| crystal | symmetry | theory | result | experiment |
|---|---|---|---|---|
| LuNiSn | Pnma, #62 | r2SCAN meta-GGA | main component Vzz of the EFG tensor at Lu -3.87 ×10²¹ V/m²; quadrupole asymmetry parameter for lutetium 0.37; modulus of the lutetium nuclear quadrupole coupling e²Qq/h 327 MHz; highest ν_NQR(Lu) 69.1 MHz; main component Vzz of the EFG tensor at Ni 1.95 ×10²¹ V/m²; quadrupole asymmetry parameter for nickel 0.88 | - |
| silicon(IV) oxide | Ia-3d, #230 | r2SCAN meta-GGA | main component Vzz of the EFG tensor at Si 0.76 ×10²¹ V/m²; quadrupole asymmetry parameter for silicon 0.00; main component Vzz of the EFG tensor at O 9.35 ×10²¹ V/m²; quadrupole asymmetry parameter for oxygen 0.09; modulus of the oxygen nuclear quadrupole coupling e²Qq/h 5.79 MHz; highest ν_NQR(O) 1.73 MHz | SiO2 (P41212): field gradient asymmetry = 0.125 (for O), quadrupole coupling = 5.3 MHz (for O, for ¹⁷O) |